First-principles data

GaB4As3PSb (P1)
functional: PBEsol
lowest ω_opt(Γ) (< 0 if imaginary): 142.8 cm^-1
average electronic part of the relative permittivity: 11.49
direction-averaged n(0): 3.390

VMnAgSe₄ (Imma, no. 74)
functional: r2SCAN+rVV10
max. atomic moment: 3.66 Bohr magnetons
net magnetization: 0.39 T
unsigned degree of spin polarisation at EF: 88 %
energy advantage of parallel spin alignment over the best alternative arrangement: 49 meV per magnetic atom

Ga₅N₂P₂Sb (R3m, no. 160)
functional: r2SCAN+SOC
remark: doubtful: it includes the strain energy of another functional's geometry
heat of formation: -0.13 eV per atom

Cs3Sn2I5Cl2 (I4/mmm)
functional: r2SCAN+rVV10
centre of gravity of the occupied I 5p states with respect to the top of the valence band: -2.89 eV
3p orbital population per Cl atom (occupied states): 5.6
centre of gravity of the occupied Cl 3p states with respect to the top of the valence band: -3.56 eV

Hf₃Lu₄O₁₂ (P-1, no. 2), calculated at 600 K
functional: r²SCAN
phonon frequency below which 50% of the heat is carried: 51 cm^-1
phonon frequency below which 90% of the heat is carried: 158 cm^-1

takedaite (calcium orthoborate), Ca-site vacancy
functional: r2SCAN with HSE06 band edges
remark: further charges may be stable
(+2/-1) level relative to the valence band maximum: 0.47 eV
(+2/-1) level's depth below the conduction band minimum: 6.28 eV
(-1/-2) level relative to the valence band maximum: 1.93 eV
(-1/-2) level's depth below the conduction band minimum: 4.82 eV

Ge3Si13 (P1)
functional: r²SCAN
electronic dielectric constant: 12.2
ionic contribution to the dielectric constant: 0.01
optical refractive index: 3.49
n_max − n_min: 0.001
reflectivity below the band gap: 0.308
electronic contribution to the polarizability: 62.0 Å³ per formula unit

NiCuBa₂Ge₆ (Amm2, no. 38)
functional: PBEsol
lowest ω_opt(Γ) (< 0 if imaginary): 81.27 cm^-1

RaTiO3 (R3m)
functional: r2SCAN+rVV10
net magnetic moment μ: 0.00 Bohr magnetons per atom

Cu₂LaF₆ (C2/m, no. 12)
functional: r²SCAN
heat of formation: -2.79 eV per atom

cubic perovskite calcium zirconate
functional: vdW-DF2
lattice parameter along the a axis: 4.184 angstrom
observed: a = 4.02 Å (diffraction)

HfNb3N2 (P4mm), on the lattice of HfW3N2
functional: HSE06
theoretical energy band gap: 0.00 eV

SnLa₃N₂ (I4/mmm, no. 139), keeping the La₃SnO₂ lattice
functional: r²SCAN
D(E) averaged from about 0.2 eV below to about 0.2 eV above EF: 0.498 states/eV per atom

TiP₂Se₆ (R3, no. 146)
functional: r2SCAN+rVV10 and r2SCAN
conduction-band Fröhlich electron–phonon coupling constant: 0.979
polaron binding energy for electrons: 32 meV
polaron-renormalized electron effective mass: 2.8 m0
mean longitudinal optical phonon energy: 32 meV

PdTeO3 (P21/m), sheet, 1 layer
functional: rVV10
effective mass of electrons: 1.33 m0

Mo₂SrBaO₆ (I4/mmm, no. 139)
functional: HSE06
theoretical Eg (direct): 1.00 eV

Zn₃Cu₂Ir₂ (P-1, no. 2)
functional: r²SCAN
volume-specific absorption cross-section σ_abs/V of a small sphere in H₂O (400–700 nm): 15 μm²/μm³
volume-specific absorption cross-section σ_abs/V of a small sphere in H₂O (700–1350 nm): 5.1 μm²/μm³

film of indium antimonide (111)A (F-43m) on zirconia(111) (Fm-3m)
functional: r2SCAN+rVV10
interfacial work of separation: 0.44 J/m²
shortest interatomic distance across the interface: 2.39 angstrom

RhNi₂CoSc₄ (R-3m, no. 166)
functional: r²SCAN
avg. Bader charge (Sc): 1.50 e
avg. Bader charge (Co): -1.38 e
avg. Bader charge (Ni): -1.37 e
avg. Bader charge (Rh): -1.88 e

Co2Ag2Cu3 (R3m)
functional: EAM (force field)
volume per atom: 13.5 Å³ per atom

Zn3TeO6 (R-3)
functional: r²SCAN
VB1–VB2 splitting: 0.06 eV

Mo₄Nd₂O₁₅ (P-1, no. 2)
functional: r²SCAN
conduction-band density-of-states effective mass: 12 m0
effective density of states in the conduction band at 300 K: 9.8e+20 cm⁻³
spacing of the two lowest CBs: 0.17 eV
effective mass of a hole (m*h): 12 m0
m*_DOS,h: 11 m0
hole effective density of states (Nv) at 300 K: 9.7e+20 cm⁻³

Eu₂CN₂Cl₂ (C2/m, no. 12)
functional: r²SCAN
single-axis rms displacement u_rms (Eu, 0 K): 0.038 angstrom
single-axis rms displacement u_rms (C, 0 K): 0.058 angstrom
single-axis rms displacement u_rms (N, 0 K): 0.064 angstrom
single-axis rms displacement u_rms (Cl, 0 K): 0.059 angstrom

hafnium silicate (HfSiO₄) (I4₁/amd, no. 141), O-site vacancy adjacent to a P substitutional on Si
functional: PBE0
pair binding energy (P_{Si}⁺¹ + V_{O}⁺² ⇌ (P_{Si}–V_{O})⁺³, positive means attraction): -0.89 eV
pair binding energy (P_{Si}⁺¹ + V_{O}⁰ ⇌ (P_{Si}–V_{O})⁺¹, positive means attraction): 1.09 eV
pair binding energy (P_{Si}⁻¹ + V_{O}⁰ ⇌ (P_{Si}–V_{O})⁻¹, positive means attraction): 1.05 eV
pair binding energy (P_{Si}⁻¹ + V_{O}⁻² ⇌ (P_{Si}–V_{O})⁻³, positive means attraction): 1.98 eV

Zn₄Be₇Cu (P-3m1, no. 164)
functional: r²SCAN
ρ: 5.28 g cm⁻³
energy above the lowest-energy combination of other phases: 48 meV per atom
cohesive energy: 3.03 eV per atom
total DOS at the Fermi energy: 0.18 per eV per atom

LaCuPdAu (Pmmm)
functional: PET-OMAD-S (machine-learned potential)
heat of formation: -0.31 eV per atom

IrCaRb₂O₆ (Fm-3m, no. 225)
functional: HSE06
theoretical energy band gap: 0.91 eV

AlNi₃Mg₂ (P6₃/mmc, no. 194)
functional: r²SCAN
ρ × λ (worst axis): 18.4 ×10⁻¹⁶ Ω m²

In₃IrSc₃Ge₂ (P-62m, no. 189)
functional: r²SCAN
avg. Bader charge (Sc): 1.53 e
avg. Bader charge (Ir): -1.87 e
avg. Bader charge (In): 0.13 e
avg. Bader charge (Ge): -1.56 e

AlMoTi₄ (P4/mmm, no. 123), keeping the V₄MoAl lattice
functional: PBEsol
remark: doubtful
ωp ∥ c: 1.871 eV

GaCu₆PtBa₂ (R-3m, no. 166)
functional: r²SCAN
theoretical energy band gap: 0.00 eV

Zn₄Hg₈Se₆TeS₅ (Cm, no. 8)
functional: PET-MAD-S 1.6 (machine-learned potential)
heat of formation: -0.41 eV per atom